DFT results

Pb2IrU [Immm] by LDA (VWN) → net moment 0.41 μB per atom
PtPu [Pm-3m] by DFT-HSE06 → net moment 2.81 μB per atom [experiment: PtPu (Cmcm): saturation moment per atom = 0.11 μB (magnetisation)]
Pu3CaRb4O12 [Im-3m] by DFT-r2SCAN → net moment 0.30 μB per atom
Ga2Np [P6/mmm] by DFT-r2SCAN → net moment 0.00 μB per atom
Sn2Co2Zr [Pmmn] by DFT-r2SCAN → net moment 0.00 μB per atom
TaAsO4 [Pca21] by DFT-r2SCAN → net moment 0.00 μB per atom
PbCoF4 [C2/m] by optPBE-vdW → net moment 0.50 μB per atom
Pt12NiFe6 [R-3] by DFT-r2SCAN → net moment 1.32 μB per atom